Simulation summary

r2SCAN meta-GGA predicts that intermetallic FeNi3 (P-6m2, No. 187) has a site-resolved magnetic moment (Fe) of 2.87 Bohr magnetons. Measurements on FeNi3 (Pm-3m) find an ordered moment of 3 μB (for Fe, ordered alloy, approximate value, neutron scattering). r2SCAN meta-GGA gives EuNpN3 (Imma) a site-resolved magnetic moment (Eu) of 6.31 Bohr magnetons and a site-resolved magnetic moment (Np) of 0.95 Bohr magnetons. r2SCAN meta-GGA predicts that the calcium copper ruthenium oxide Ca2CuRuO6 (P21/c, No. 14) has a site-resolved magnetic moment (Cu) of -0.87 Bohr magnetons and a site-resolved magnetic moment (Ru) of 1.35 Bohr magnetons. r2SCAN meta-GGA gives intermetallic VFePd2 (P4/mmm, No. 123) a site-resolved magnetic moment (V) of -2.13 Bohr magnetons, a site-resolved magnetic moment (Fe) of 3.14 Bohr magnetons and a site-resolved magnetic moment (Pd) of 0.10 Bohr magnetons. r²SCAN+U gives Na2AgMnCl6 (P1) a site-resolved magnetic moment (Ag) of -0.24 Bohr magnetons and a site-resolved magnetic moment (Mn) of 4.20 Bohr magnetons. r²SCAN+U gives hexagonal barium cobaltite a site-resolved magnetic moment (Co) of 0.97 Bohr magnetons. Measurements on BaCoO3 (P63/mmc) find an ordered moment of 0.53 μB (for Co, by neutron diffraction, on a powder). r²SCAN+rVV10 predicts that C20H40CuN6O6 (P-1) has a site-resolved magnetic moment (Cu) of 0.60 Bohr magnetons. r²SCAN+U gives Li4Mn3VP4O16 (Pm, No. 6) a site-resolved magnetic moment (V) of -2.29 Bohr magnetons. r²SCAN+U gives the potassium cerium niobium oxide K3CeNb2O8 (P-3m1, No. 164) a site-resolved magnetic moment (Ce) of 0.94 Bohr magnetons. r²SCAN+U predicts that the aluminum vanadium oxide Al2VO5 (Cmcm, No. 63) has a site-resolved magnetic moment (V) of 0.79 Bohr magnetons. r2SCAN meta-GGA gives the lithium cadmium neptunium fluoride Li2CdNpF8 (I-4, No. 82) a site-resolved magnetic moment (Np) of 2.62 Bohr magnetons. r2SCAN meta-GGA predicts that YbAgGe (P-62m) has a site-resolved magnetic moment (Yb) of 0.36 Bohr magnetons. In the lab, it shows an ordered moment of 1.62 μB (for Yb, neutron diffraction).